Si2Mo4P6O25 (P-3, 111 atoms per cell, diffraction) | experimental | unit cell volume 1386 Å³
SrTiO3 (cubic perovskite, Pm-3m, Z = 1, powder, XRD Rietveld refinement) | experimental | unit cell volume 59.47 Å³
HCl (Fm-3m, 8 atoms per cell, diffraction) | experimental | unit cell volume 164.1 Å³
CsGeCl3 (cubic, Pm-3m, 5 atoms per cell, 448 K) | experimental | unit cell volume 164.1 Å³
MgAgAs (MgAgAs type (half-Heusler), F-43m, Z = 4) | experimental | unit cell volume 238.3 Å³
MoSi2 (tetragonal, I4/mmm, 6 atoms per cell) | experimental | unit cell volume 80.81 Å³
Ba2PdO3 (Immm, 12 atoms per cell, diffraction) | experimental | unit cell volume 208.7 Å³
ZrCl3 (P63/mcm, 8 atoms per cell, powder, Guinier X-ray diffraction) | experimental | unit cell volume 216.5 Å³
K5TlCSe3O3 (P-1, Z = 2, 100 K, diffraction) | experimental | unit cell volume 611.1 Å³
MgGa2 (P63/mmc, 6 atoms per cell, diffraction) | experimental | unit cell volume 114 Å³
Zr9Pd11 (I4/m, 40 atoms per cell) | experimental | unit cell volume 737.7 Å³
Fe2B (tetragonal, I4/mcm, 12 atoms per cell) | experimental | unit cell volume 109.7 Å³
LaCu3Ru4O12 (Im-3, Z = 2, 295 K, powder X-ray diffraction) | experimental | unit cell volume 418.1 Å³
Na2ZrF6 (P21/c, 36 atoms per cell, diffraction) | experimental | unit cell volume 480.3 Å³
Si (Fd-3m, 8 atoms per cell, approximate, rounded value) | experimental | unit cell volume 157.5 Å³
DyNiAl (P-62m, Z = 3, polycrystal, powder X-ray diffraction) | experimental | unit cell volume 163.1 Å³
EuCuAs (P63/mmc, 6 atoms per cell, powder XRD) | experimental | unit cell volume 129.4 Å³
Po (simple cubic, Pm-3m, 1 atom, 298 K) | experimental | unit cell volume 37.26 Å³
CaBr2 (Pnnm, 6 atoms per cell, diffraction) | experimental | unit cell volume 196.4 Å³
Cs2Pt (P63/mmc, Z = 2, single crystal, 293 K, single-crystal X-ray diffraction) | experimental | unit cell volume 264.2 Å³
UBC (Cmcm, Z = 4, X-ray diffraction) | experimental | unit cell volume 143.9 Å³